DFT results

cubic Al12 Mg1 Sc3 (space group Im-3m) by DFT-r2SCAN -> modulus of rigidity 67 GPa, Young modulus 161 GPa
monoclinic Bi1 O4 P1 (space group P21/m) by DFT-r2SCAN -> modulus of rigidity 36.6 GPa, Young modulus 91.6 GPa, transverse contraction ratio 0.25, D_calc 6.19 g/cm^3, bulk modulus of elasticity 54.8 GPa, universal anisotropy index A^U 2.6; vs experiment: density = 6.323 g/cm³; Bi1 O4 P1 (monazite-type monoclinic (phase II), P21/c): bulk modulus = 101 GPa (300 K, high-pressure powder XRD)
Ca4Au3Ge (space group I4/mmm) by DFT-r2SCAN -> modulus of rigidity 24.7 GPa, Young modulus 64.2 GPa, transverse contraction ratio 0.30, D_calc 7.25 g/cm^3, bulk modulus of elasticity 53.9 GPa, universal anisotropy index A^U 0.42
orthorhombic La4 Pd3 Zn1 (space group Pmm2) by DFT-r2SCAN -> modulus of rigidity 12.2 GPa, Young modulus 34.4 GPa, transverse contraction ratio 0.41, D_calc 7.46 g/cm^3, bulk modulus of elasticity 60.8 GPa, universal anisotropy index A^U 1.3
Y2RhSi2 (space group C2/m) by r2SCAN+rVV10 -> modulus of rigidity 74 GPa, Young modulus 182 GPa
hexagonal Y1 Zr3 (space group P63/mmc) by DFT-r2SCAN -> modulus of rigidity 41.0 GPa, Young modulus 105 GPa, transverse contraction ratio 0.27, D_calc 5.94 g/cm^3, bulk modulus of elasticity 76.8 GPa, universal anisotropy index A^U 0.07
triclinic Co13 Ni2 (space group P-1) by DFT-r2SCAN -> modulus of rigidity 86.7 GPa, Young modulus 228 GPa, transverse contraction ratio 0.32, D_calc 8.93 g/cm^3, bulk modulus of elasticity 205 GPa, universal anisotropy index A^U 3.5
trigonal O2 S1 Yb2 (space group P-3m1) by DFT-r2SCAN -> modulus of rigidity 71.8 GPa, Young modulus 181 GPa, transverse contraction ratio 0.26, D_calc 8.75 g/cm^3, bulk modulus of elasticity 127 GPa, universal anisotropy index A^U 0.10; vs experiment: density = 8.69 g/cm³ (X-ray)
tetragonal Br1 F4 K1 (space group I4/mcm) by DFT-r2SCAN -> modulus of rigidity 8.7 GPa, Young modulus 23.4 GPa, transverse contraction ratio 0.34, D_calc 3.08 g/cm^3, bulk modulus of elasticity 24.3 GPa, universal anisotropy index A^U 0.81
Sc2MnAuC (space group P4/mmm) by DFT-r2SCAN -> modulus of rigidity 79.9 GPa, Young modulus 197 GPa, transverse contraction ratio 0.23, D_calc 7.35 g/cm^3, bulk modulus of elasticity 122 GPa, universal anisotropy index A^U 0.20
Hf4AsN4Te (space group P-6m2) by DFT-r2SCAN -> modulus of rigidity 64 GPa, Young modulus 169 GPa
ilmenite-type LiTaO3 by DFT-r2SCAN -> modulus of rigidity 40.0 GPa, Young modulus 105 GPa, transverse contraction ratio 0.31, D_calc 7.01 g/cm^3, bulk modulus of elasticity 84.5 GPa, universal anisotropy index A^U 3.9; vs experiment: LiTaO3 (R3c): Young's modulus = 200 GPa (approximate value), bulk modulus = 124.6 GPa (single crystal, 298 K, constant E, Reuss value from measured single-crystal elastic constants); LiTaO3 (trigonal, R3c): shear modulus = 92.02 GPa (298 K, Hill average of measured adiabatic single-crystal elastic constants), Poisson's ratio = 0.207 (298 K, Hill average of measured adiabatic single-crystal elastic constants), density = 7.45 g/cm³ (single crystal, 298 K)
CaTiSb2 (space group R-3m) by r2SCAN+rVV10 -> modulus of rigidity 32.4 GPa, Young modulus 82.6 GPa, transverse contraction ratio 0.28, D_calc 5.30 g/cm^3, bulk modulus of elasticity 61.3 GPa, universal anisotropy index A^U 2.0
trigonal B6 Ba1 F2 O24 Si3 Y6 (space group P3m1) by DFT-r2SCAN -> modulus of rigidity 72.2 GPa, Young modulus 187 GPa, transverse contraction ratio 0.29, D_calc 4.48 g/cm^3, bulk modulus of elasticity 147 GPa, universal anisotropy index A^U 0.56
orthorhombic In1 Ni2 Sc6 (space group Immm) by DFT-r2SCAN -> modulus of rigidity 32 GPa, Young modulus 85 GPa
laurionite-type Ba(OH)I by r2SCAN+rVV10 -> modulus of rigidity 12.0 GPa, Young modulus 31.0 GPa, transverse contraction ratio 0.29, D_calc 4.75 g/cm^3, bulk modulus of elasticity 24.4 GPa, universal anisotropy index A^U 0.34
orthorhombic Ca1 Cu2 Ga5 (space group Immm) by DFT-r2SCAN -> modulus of rigidity 42.1 GPa, Young modulus 107 GPa, transverse contraction ratio 0.27, D_calc 6.29 g/cm^3, bulk modulus of elasticity 76.5 GPa, universal anisotropy index A^U 0.19
monoclinic MnNH·NH3 (space group P21/c) by r2SCAN+U+rVV10 -> modulus of rigidity 14 GPa, Young modulus 35 GPa
orthorhombic Ge1 Li4 O6 Si1 (space group Pmn21) by DFT-r2SCAN -> modulus of rigidity 49 GPa, Young modulus 123 GPa
orthorhombic Ag2 Ge1 S3 (space group Imm2) by DFT-r2SCAN -> modulus of rigidity 11.6 GPa, Young modulus 32.7 GPa, transverse contraction ratio 0.41, D_calc 4.78 g/cm^3, bulk modulus of elasticity 56.4 GPa, universal anisotropy index A^U 4.0; vs experiment: Ag2 Ge1 S3 (orthorhombic, Cmc21): density = 4.82 g/cm³ (experimental)
trigonal Ga2 Sc3 Zn1 (space group P-3m1) by DFT-r2SCAN -> modulus of rigidity 47.2 GPa, Young modulus 120 GPa
monoclinic Gd1 Mn1 Na1 O6 Ti1 (space group Pc) by DFT-r2SCAN -> modulus of rigidity 105 GPa, Young modulus 266 GPa
SrLa3Te4 (space group Cmmm) by r2SCAN+rVV10 -> modulus of rigidity 27.2 GPa, Young modulus 69.9 GPa, transverse contraction ratio 0.28, D_calc 6.14 g/cm^3, bulk modulus of elasticity 54.1 GPa, universal anisotropy index A^U 3.3
tetragonal Co1 Ge4 (space group I4/mmm) by DFT-r2SCAN -> modulus of rigidity 60.8 GPa, Young modulus 152 GPa, transverse contraction ratio 0.25, D_calc 7.02 g/cm^3, bulk modulus of elasticity 99.3 GPa
orthorhombic Al1 B4 Cr2 V1 (space group Pmmm), non-spin-polarized by DFT-r2SCAN -> modulus of rigidity 214 GPa, Young modulus 505 GPa
hexagonal Mg5 Rh2 (space group P63/mmc) by DFT-r2SCAN -> modulus of rigidity 34.2 GPa, Young modulus 89.2 GPa, transverse contraction ratio 0.31, D_calc 4.29 g/cm^3, bulk modulus of elasticity 76.6 GPa, universal anisotropy index A^U 0.12
tetragonal Ir1 O7 Sr3 Ti1 (space group I4mm) by DFT-r2SCAN -> modulus of rigidity 81.3 GPa, Young modulus 208 GPa, transverse contraction ratio 0.28, D_calc 6.51 g/cm^3, bulk modulus of elasticity 157 GPa, universal anisotropy index A^U 0.13
trigonal Bi2 Pt1 Rh1 (space group P-3m1) by DFT-r2SCAN -> modulus of rigidity 37.0 GPa, Young modulus 101 GPa, transverse contraction ratio 0.36, D_calc 13.5 g/cm^3, bulk modulus of elasticity 120 GPa, universal anisotropy index A^U 0.33
rhombohedral Pd6 Si1 Sr2 (space group R-3m) by DFT-r2SCAN -> modulus of rigidity 31.0 GPa, Young modulus 84.8 GPa, transverse contraction ratio 0.37, D_calc 8.37 g/cm^3, bulk modulus of elasticity 107 GPa, universal anisotropy index A^U 0.35
hexagonal Ba1 P1 (space group P-62m) by r2SCAN+rVV10 -> modulus of rigidity 19 GPa, Young modulus 49 GPa
NaMg2AlS4 (space group I-4) by r2SCAN+rVV10 -> modulus of rigidity 18 GPa, Young modulus 48 GPa
tetragonal Ba5 Zn3 (space group P4/mmm) by r2SCAN+rVV10 -> modulus of rigidity 10.5 GPa, Young modulus 25.8 GPa, transverse contraction ratio 0.23, D_calc 4.58 g/cm^3, bulk modulus of elasticity 16.0 GPa, universal anisotropy index A^U 0.35